Simulation summary

PET-OMat-S (machine-learned potential) run on Sm₂BaSe₃ (P-3m1, no. 164) finished: shear modulus (Hill average) = 27.52 GPa, Young's modulus (Hill average) = 71.21 GPa, elastic constant C11 = 91.95 GPa, elastic constant C12 = 33.89 GPa, elastic constant C13 = 45.79 GPa, elastic constant C33 = 83.40 GPa
PET-MAD-S 1.6 (machine-learned potential) run on Zn₂Hg₄CdMgTe₈ (Cm, no. 8) finished: shear modulus (Hill average) = 12.23 GPa, Young's modulus (Hill average) = 33.27 GPa, highest zone-centre vibration of the computed cell = 262.1 cm⁻¹, energy of mixing from CdHg2ZnTe4 and MgHg2ZnTe4 in the P3m1 structure = -0.733 meV/atom, Poisson's ratio (Hill average) = 0.360, longitudinal speed of sound in a polycrystal = 2.942 km/s
MACE-MPA-0 (machine-learned potential) run on NiReNb₁₀ (I4/mmm, no. 139) finished: shear modulus (Hill average) = 38.04 GPa, Young's modulus (Hill average) = 107.4 GPa, elastic constant C11 = 253.1 GPa, elastic constant C12 = 198.4 GPa, elastic constant C13 = 151.6 GPa, elastic constant C33 = 311.9 GPa
PET-OMat-S (machine-learned potential) run on Cd₃MnTe₄ (P-43m, no. 215) (remark: not the ground state) finished: shear modulus (Hill average) = 11.80 GPa, Young's modulus (Hill average) = 31.99 GPa, highest zone-centre vibration of the computed cell = 175.7 cm⁻¹, energy of mixing from CdTe and MnTe in the F-43m structure = -17.39 meV/atom, Poisson's ratio (Hill average) = 0.356, longitudinal speed of sound in a polycrystal = 3.139 km/s
DFT-LDA run on Nb (Im-3m, no. 229) (remark: doubtful) finished: shear modulus (Hill average) = 22.88 GPa, Poisson's ratio (Hill average) = 0.443, longitudinal speed of sound in a polycrystal = 4.947 km/s, transverse speed of sound in a polycrystal = 1.588 km/s, elastic Debye temperature = 209.3 K; vs measured: shear modulus = 37.5 GPa (bcc), Poisson's ratio = 0.397 (bcc, 298 K), longitudinal speed of sound = 5.1 km/s (bcc, 293 K), transverse speed of sound = 2090 m/s, Debye temperature = 275 K (bcc, 298 K)
MACE-MPA-0 (machine-learned potential) run on Al₃Cu₄PtRu₂ (P3m1, no. 156) finished: shear modulus (Hill average) = 32.07 GPa, Young's modulus (Hill average) = 89.27 GPa, elastic constant C11 = 192.3 GPa, elastic constant C12 = 134.7 GPa, elastic constant C13 = 83.66 GPa, elastic constant C33 = 247.1 GPa
PET-MAD-S 1.6 (machine-learned potential) run on Al₃Ca₂Se₆ (C2/m, no. 12) finished: shear modulus (Hill average) = 34.95 GPa, Young's modulus (Hill average) = 86.91 GPa, highest zone-centre vibration of the computed cell = 357.1 cm⁻¹, Poisson's ratio (Hill average) = 0.243, longitudinal speed of sound in a polycrystal = 4.973 km/s, transverse speed of sound in a polycrystal = 2.896 km/s
EAM (force field) run on Au₂AgPd₄ (C2, no. 5), C2 ordering finished: shear modulus (Hill average) = 39.16 GPa, Young's modulus (Hill average) = 109.2 GPa, highest zone-centre vibration of the computed cell = 190.0 cm⁻¹, energy relative to the C2/c order = -1.164 meV/atom, Poisson's ratio (Hill average) = 0.394, longitudinal speed of sound in a polycrystal = 3.981 km/s
DFT (PBEsol) run on Hg5SSe3Te (Imm2) finished: shear modulus (Hill average) = 13.61 GPa, Young's modulus (Hill average) = 37.47 GPa, Poisson's ratio (Hill average) = 0.377, longitudinal speed of sound in a polycrystal = 2.941 km/s, transverse speed of sound in a polycrystal = 1.307 km/s, elastic Debye temperature = 142.6 K
DFT (PBEsol) run on zircon-type CrCaO₄, 2.5 GPa finished: shear modulus (Hill average) = 29.52 GPa, Young's modulus (Hill average) = 80.03 GPa, elastic constant C11 = 172.4 GPa, elastic constant C12 = 32.40 GPa, elastic constant C13 = 55.58 GPa
MACE-MPA-0 (machine-learned potential) run on Al5P2AsSb2 (R3m) finished: shear modulus (Hill average) = 30.99 GPa, Young's modulus (Hill average) = 81.37 GPa, elastic constant C11 = 116.9 GPa, elastic constant C12 = 49.46 GPa, elastic constant C13 = 47.63 GPa, elastic constant C33 = 129.8 GPa
PET-OMAD-S (machine-learned potential) run on rock-salt HfC (Fm-3m) finished: shear modulus (Hill average) = 160.0 GPa, Young's modulus (Hill average) = 388.8 GPa, elastic constant C11 = 513.5 GPa, elastic constant C12 = 84.03 GPa, elastic constant C44 = 131.2 GPa, Poisson's ratio (Hill average) = 0.215; vs measured: shear modulus = 179 GPa (ceramic, 298 K, self-bonded sintered compact), Young's modulus = 460 GPa, C11 = 500 GPa, C12 = 114 GPa (B1 NaCl, 298 K), C44 = 180 GPa, Poisson's ratio = 0.18 (298 K)